First-principles data

crystal & space group & method & bulk modulus B_0 [GPa] & experiment \\
\hline
RhSi3P2 & P1 & r2SCAN & 128 & - \\
La₇SiBi₂N₂ & I4/mmm & r2SCAN+rVV10 & 65 & - \\
MnSO₃·3H₂O & P2₁2₁2₁ & r2SCAN+U+rVV10 & 48 & - \\
KGaH3BP2O10 & C2/c & r2SCAN & 68 & - \\
Fe₂Pt₃Ni & C2/m & PET-OMat-S (machine-learned potential) & 228 & - \\
Fe₂As & P4/nmm & PBEsol, Reuss's bound at 300 K, on the crystal relaxed again in that & 153 & bulk modulus = 168.6 GPa (high-pressure synchrotron X-ray diffraction) \\
Bi₆GaNb₃O₁₈ & P1 & r2SCAN & 76 & - \\
Mg₂AlSbN₄ & Pmn2₁ & r2SCAN & 147 & - \\
Nd₄CuMn₃P₃O₄Te & P4/nmm & r2SCAN & 80 & - \\
Au₂PdIn & I4/mmm & SevenNet-l3i5 (machine-learned potential) & 123 & - \\
bixbyite In2O3 & Ia-3 & r2SCAN, Reuss's bound at 300 K & 163 & bulk modulus = 194.24 GPa (cubic) \\
GeSeS & Pmm2 & r2SCAN+rVV10 & 30 & - \\